Calculated properties

When Te_i in CsNaTe (space group P4/nmm) is calculated with r2SCAN+rVV10 with HSE06 band edges (remark: further charges may be stable), the emission width at 300 K (hole capture at charge -2) is 0.44 eV.
We ran HSE on Bi on Hf's site in HfO2 (space group Pca21) (remark: further charges may be stable) and found that its transition level above valence band (+1/-1) is 1.84 eV and its transition level below conduction band (+1/-1) is 4.24 eV.
We ran SCAN on AlB6P7 (space group R3) (remark: doubtful: it includes the strain energy of another functional's geometry) and found that its formation energy is -0.41 eV per atom.
When BaCu2GeS4 (space group P3_121) is calculated with an optimally tuned hybrid with spin-orbit coupling, the theoretical band gap is 2.67 eV. In experiments on it, the band gap is 2.49 eV (UV-vis diffuse reflectance).